Formula & Space group & experiment & Theory & Result \\
\hline
ThCoIr2Si2 & Cmmm & - & DFT-r2SCAN & formation enthalpy -0.9 eV atom⁻¹ \\
rhombohedral Bi1 F6 Na1 & R$\bar{3}$ & volume = 16.36 Å³/atom (diffraction) & DFT-PBE & mean atomic volume 19 Å^3/atom \\